DFT results

Li2Y2USe6 [C2/m]
functional: r²SCAN+rVV10
atomic volume: 25.2 A^3/atom

PbMo3(BO3)4 [C2]
functional: r²SCAN+U
atomic volume: 11.2 A^3/atom

SrSnSi [C2/m]
functional: r²SCAN
atomic volume: 28.4 A^3/atom

Pd7In [I4/mmm]
functional: PET-OMAD-S (machine-learned potential)
atomic volume: 15.1 A^3/atom

Fe2Rh3 [C2/m]
functional: r²SCAN
atomic volume: 13.3 A^3/atom

RuTa3S8 [Imm2]
functional: r²SCAN
atomic volume: 19.9 A^3/atom

BaGeAs2O8 [C2/m], (001) in-plane biaxial strain of +0.8%
functional: GGA-PBEsol
atomic volume: 14.1 A^3/atom

Ni2MnGe [Cmcm]
functional: r²SCAN
atomic volume: 12.6 A^3/atom

Rb3Ce3InS8 [R-3m]
functional: r²SCAN+rVV10
atomic volume: 29.8 A^3/atom

CsMnP [P4/nmm]
functional: r²SCAN+rVV10
atomic volume: 26.3 A^3/atom
expt.: volume = 26.67 Å³/atom (diffraction)

TlBSe3 [Cc]
functional: r²SCAN
atomic volume: 25.1 A^3/atom
expt.: volume = 24.00 Å³/atom (diffraction)

Sc2ZrSnC [P4/mmm]
functional: r²SCAN
atomic volume: 18.6 A^3/atom

ordered Hf1.5Zr0.5N [C2/m]
functional: r²SCAN
atomic volume: 15.7 A^3/atom

Nb3Ru [P4/mmm]
functional: r²SCAN
atomic volume: 16.9 A^3/atom

HfFeGa2 [Pnma]
functional: r²SCAN
atomic volume: 15.4 A^3/atom
expt.: volume = 15.50 Å³/atom (diffraction)

Ca4O3 [P4/mmm]
functional: r²SCAN
atomic volume: 16.6 A^3/atom